At the r2SCAN + spin-orbit coupling level, titanium(IV) chloride (TiCl4) (P21/c) shows a valence-band spin splitting of 0.00 meV, an α (VB spin splitting) of 0.00 eV Å, an energy separation of the spin-split conduction bands of 0.00 meV and a linear spin-splitting coefficient of the conduction band of 0.00 eV Å.
According to r2SCAN+rVV10, glassy C0.29N0.25H0.23Si0.23 (2.001 g/cc) (remark: a learned potential made the glass) has a Cahill–Pohl κ_min at room temperature of 1.4 W/m-K, a Cahill-Pohl minimum thermal conductivity at high temperature of 1.9 W/m-K, a longitudinal acoustic (LA) sound velocity vLA of 7.83 km s⁻¹ and a transverse elastic wave velocity of 4.56 km s⁻¹.
According to r2SCAN+U, AlUTiO6 (P-31c) has an electron effective mass mn* (density of states) of 4.9 m_e, an effective density of states in the conduction band at room temperature of 2.8e+20 cm^-3, an energy separation to the next conduction band of the same spin of 0.14 eV, a hole effective mass mp* of 24 m_e, a density-of-states mass md* for holes of 12 m_e and an effective DOS Nv (T = 300 K) of 1.1e+21 cm^-3.
According to r2SCAN, NaCaGdF6 (P3) has an absolute value of the nuclear quadrupole coupling constant of calcium of 0.429 MHz, a frequency of the uppermost Ca NQR line of 0.092 MHz, an EFG Vzz (Gd) of -2.41 ×10²¹ V/m², a gadolinium electric field gradient (EFG) asymmetry parameter of 0.00, an absolute value of the nuclear quadrupole coupling constant of gadolinium of 74.2 MHz and a frequency of the uppermost Gd NQR line of 37.1 MHz.
At the r2SCAN level, barium zinc oxysulfide (BaZnOS) (P3m1) shows a V/N of 21.4 Å³ per atom. In the lab, BaZnOS (Cmcm) shows a volume of 19.47 Å³/atom (240 K, diffraction).
At the r2SCAN+rVV10 level, RbMnP (P4/nmm) (T/K = 600) shows a phonon thermal conductivity along the a axis of 3.6 W/m-K, a LTC along the b-axis of 3.6 W/m-K and a c-axis phonon thermal conductivity kph of 0.83 W/m-K.
At the r2SCAN level, TiRhZnIn (F-43m) shows an interband imaginary permittivity ε″ at 0.5 eV of 0.07, an interband imaginary permittivity ε″ at 0.75 eV of 0.02, an interband imaginary permittivity ε″ at 1 eV of 9.1, an interband imaginary permittivity ε″ at 1.25 eV of 74, an interband imaginary permittivity ε″ at 1.5 eV of 41 and an interband imaginary permittivity ε″ at 2 eV of 21.
At the r2SCAN level, Fe5Pt3 (C2/m) shows an enthalpy of formation of -0.23 eV/atom.
At the PBEsol level, FeCuNi3 (Imm2) shows a V/N of 10.7 Å³ per atom.
At the HSEsol level, a (001)-oriented surface of TiAl2 (Pmmn) (8.4 Å thick) (remark: doubtful: it includes the strain energy of another functional's geometry) shows a γ_surf of 1.68 J/m^2.
According to r2SCAN+rVV10, Ge4P3 (R-3m) has a nearest-neighbour bond length d(Ge–P) of 2.44 Å.
At the r2SCAN with hybrid band edges level, amorphous Sc0.6Zr0.4O1.7 on 4H-SiC (remark: a learned potential made the glass; this method failed a lab check: barrier for electrons) shows a conduction-band offset ΔEc (Sc0.6Zr0.4O1.7 relative to 4H-SiC) of 0.311 eV.
According to r2SCAN, orthorhombic SrCuO2 has a mean-field critical temperature of 480 K, a paramagnetic Curie temperature θp of -369 K and a magnon band width of 472 meV.
According to r2SCAN, Sr3Pt2Ga4 (C2/m) has an elastic constant C44 of 23.3 GPa, an elastic constant C55 of 24.2 GPa, an elastic constant C66 of 27.8 GPa, an elastic constant C15 of -4.0 GPa, an elastic constant C25 of -11.5 GPa and an elastic constant C35 of -5.3 GPa.
At the r2SCAN+rVV10 level, MnPd2O6 (P-31m) shows an elastic constant C11 of 352 GPa, an elastic constant C12 of 89.0 GPa, an elastic constant C13 of 28.3 GPa, an elastic constant C33 of 47.5 GPa, an elastic constant C44 of 17.6 GPa and an elastic constant C15 of 12.4 GPa.
According to r2SCAN+U+rVV10, WH2Br6 (C2/c) has an avg. Bader vol. (W) of 14.6 Å3, an avg. Bader vol. (H) of 5.4 Å3 and an avg. Bader vol. (Br) of 35.4 Å3.
At the r2SCAN level, a (100)-oriented surface of niobium-germanium (Nb3Ge) (P1) shows a γ_surf of 2.03 J/m^2.
According to r2SCAN, calcium orthotellurate (Ca3TeO6) (R-3) has an average partial charge on calcium by Bader partitioning of 1.60 e, an average partial charge on tellurium by Bader partitioning of 3.42 e and an average partial charge on oxygen by Bader partitioning of -1.37 e.
At the r2SCAN+U+rVV10 level, Cu2AuCl6 (C2/c) shows a V/N of 22.8 Å³ per atom.
At the HSE06 level, GaAlN2 (R3m) (under biaxial strain of +2.4% in the (0001) plane) shows a calculated minimum direct band gap of 3.646 eV.
According to r2SCAN, InGa2Al2P5 (Cm) (remark: without LO-TO splitting) has a highest optical phonon frequency at Γ of 440 cm-1.
At the r2SCAN level, Pd3Au2In3 (P63/mcm) shows an EFG Vzz (Pd) of -3.19 ×10²¹ V/m², a palladium electric field gradient (EFG) asymmetry parameter of 0.35, an absolute value of the nuclear quadrupole coupling constant of palladium of 50.8 MHz, a frequency of the uppermost Pd NQR line of 14.9 MHz, an EFG Vzz (In) of -11.3 ×10²¹ V/m² and an indium electric field gradient (EFG) asymmetry parameter of 0.29.
According to r2SCAN, the (10-11) surface of Fe3RhGe4 (R3) has a γ_surf of 1.18 J/m^2.
At the r2SCAN level, Hf2ZrO3 (P-62m) shows a mass per unit volume of 10.95 g/cm³, an energy above the convex hull of competing phases of 66 meV atom⁻¹ and an atomization energy per atom of 7.30 eV/atom.
At the HSE06 level, Tl3Bi2NpSe6 (C2/m) shows a calculated Eg (direct) of 1.21 eV.
According to r2SCAN, SrNi2Si (Pmmn) has a √⟨u²⟩ per Cartesian component for Sr at 298 K of 0.106 Å, a √⟨u²⟩ per Cartesian component for Ni at 298 K of 0.086 Å and a √⟨u²⟩ per Cartesian component for Si at 298 K of 0.088 Å.
At the r2SCAN+rVV10 level, RbKCu4P2 (I-4m2) shows an E above hull of 115 meV atom⁻¹, an atomization energy per atom of 3.37 eV/atom and a mass per unit volume of 3.84 g/cm³.
At the r2SCAN level, Zr3PtS (Cmcm) shows a Re(ε) at 633 nm of -2.8 and an imaginary permittivity ε″ at 633 nm of 23.
According to r2SCAN, double perovskite Ba2MnReO6 has a fraction of the positive contribution to thermal expansion canceled by modes with negative Grüneisen parameters at room temperature (r2SCAN) of 2 % and a mean linear thermal expansion coefficient at room temperature within the full quasi-harmonic approximation (r2SCAN) of 11.8 ppm/°C.
According to r2SCAN+rVV10, SrAg2GeTe4 (I222) has a Re(ε) at 633 nm of 13 and an imaginary permittivity ε″ at 633 nm of 4.7.
At the r2SCAN level, W3Rh2Ir3 (Immm) shows a plasma energy of 5.26 eV, an rms band velocity at the Fermi level of 5.29 ×10⁵ m/s, a product of resistivity and mean free path of 10.5 ×10⁻¹⁶ Ω m², a lowest Drude plasma frequency of 4.00 eV, an ωp,max of 6.09 eV and a figure of merit ρλ along the optimal transport axis of 7.75 ×10⁻¹⁶ Ω m².
At the r2SCAN+rVV10 level, GeSb4Se7 (P-3m1) shows an enthalpy of formation of -0.26 eV/atom.